formula & symmetry & case & functional & remark & average volume per atom [Å³/atom] & measured \\
\hline
LaTa3O9 & Pnma & - & r²SCAN & - & 12.2 & volume 12.11 Å³/atom (diffraction) \\
orthorhombic FeHf$_2$Ni$_2$RuV$_2$ & Pmm2, orthorhombic & 2/2 SL & PET-OMat-S (machine-learned potential) & - & 14.3 & - \\
La$_6$TiNbBi$_{10}$ & #162 & +0.5% biaxial strain parallel to (0001) & PET-OMAD-S (machine-learned potential) & - & 29.0 & - \\
C20H20N2O8Zn & P-1 & - & r²SCAN+rVV10 & - & 8.7 & - \\
ordered Mg$_{0.25}$Cd$_{0.75}$HfBi & #38 & - & r²SCAN-L & - & 24.9 & - \\
AgCu4PtSn2 & Pmm2 & - & r²SCAN & - & 15.2 & - \\
Ba$_3$Eu$_3$Ca$_2$Mg$_4$ & #139 & - & HSE06 & not the ground state & 43.0 & - \\
C$_6$H$_{18}$Cl$_3$InO$_3$S$_3$ & #2 & - & r²SCAN+rVV10 & - & 11.4 & volume 11.96 Å³/atom (90 K, diffraction) \\
CuBeAsO$_4$ & #82 & - & r²SCAN & - & 11.1 & - \\
Sc$_2$Ir$_3$Al & #65 & - & PBEsol & - & 15.2 & - \\
Ba2Sb & I4/mmm & - & PBEsol & - & 40.9 & - \\
HfAgZn$_{11}$ & #12 & - & r²SCAN & - & 14.8 & - \\